Calculated properties

Within HSE06, a magnesium dopant on a silver site in AgScBaS2Se [Cmcm, #63] (on 1 of 6 sublattice sites) is found to have a calculated widest gap near the Fermi level of 1.990 eV and a calculated gap between filled and empty levels of 0.000 eV.

Within HSE06, Ga2Al4AsSb5 [P3m1] is found to have a calculated widest gap near the Fermi level of 0.923 eV and a calculated gap between filled and empty levels of 0.923 eV.

Within r2SCAN, In substituting for Cd (site 2 of 3) in Cd3ZnSe2Te2 [Pm] (1 in 12) is found to have a calculated widest gap near the Fermi level of 0.666 eV and a calculated gap between filled and empty levels of 0.000 eV.

Within HSE06, substitutional chromium (7-fold site) in alpha-rhombohedral elemental boron (on 1 of 48 sublattice sites) is found to have a calculated widest gap near the Fermi level of 1.995 eV, a calculated gap between filled and empty levels of 1.995 eV, a net spin moment of the cell of 3 μB and a largest spin moment on one atom of 2.819 μB. Measurements on undoped B (β, R-3m) find a band gap of 1.5 eV (300 K).

Within r2SCAN, a lead dopant on an indium site (site 2 of 3) in AlGa4In3N8 [R3m, #160] (on 1 of 9 sublattice sites) (remark: doubtful) is found to have a calculated widest gap near the Fermi level of 0.205 eV.

Ga4InBP6 [P3m1, #156] was studied in BEEF-vdW, where its calculated widest gap near the Fermi level equals 0.289 eV and its calculated gap between filled and empty levels equals 0.289 eV.

Within r2SCAN, a neutral vacant cesium site (16-fold site) in Cs4Cu2SbBi [Amm2, #38] (periodic cell with 32 atoms) is found to have a calculated widest gap near the Fermi level of 1.234 eV and a calculated gap between filled and empty levels of 0.000 eV.

Within HSE06, a lutetium dopant on a barium site in cubic BZO (on 1 of 8 sublattice sites) is found to have a calculated widest gap near the Fermi level of 4.785 eV and a calculated gap between filled and empty levels of 0.000 eV. In the lab, undoped BaZrO3 (cubic perovskite, Pm-3m) shows a band gap of 5.3 eV.

Within HISS, Er substituting for Bi in tetradymite (Bi2Te2S) [R-3m] (1 in 14) (remark: doubtful) is found to have a calculated widest gap near the Fermi level of 0.979 eV. When undoped Bi2Te2S (R-3m) is measured, the band gap is 0.22 eV (polycrystal, from the Seebeck coefficient against temperature).

Sn3Pb3SSe5 [P3m1, #156] was studied in HSE06, where its calculated widest gap near the Fermi level equals 0.427 eV and its calculated gap between filled and empty levels equals 0.427 eV.

A cadmium dopant on an indium site (site 2 of 7) in GaIn7Se6S2 [P3m1, #156] (on 1 of 21 sublattice sites) was studied in r2SCAN+rVV10 (remark: doubtful: the moment doesn't fit the electron count, so bands are partly filled on this k-mesh), where its calculated widest gap near the Fermi level equals 0.660 eV and its calculated gap between filled and empty levels equals 0.000 eV.

Neutral interstitial hydrogen in WMnGa2O8 [Cmmm, #65] (periodic cell with 24 atoms) was studied in HSE06 (remark: doubtful: the run may have ended in a false, metastable or unconverged electronic or spin state), where its calculated widest gap near the Fermi level equals 2.197 eV, its calculated gap between filled and empty levels equals 2.197 eV, its net spin moment of the cell equals 5 μB and its largest spin moment on one atom equals 2.907 μB.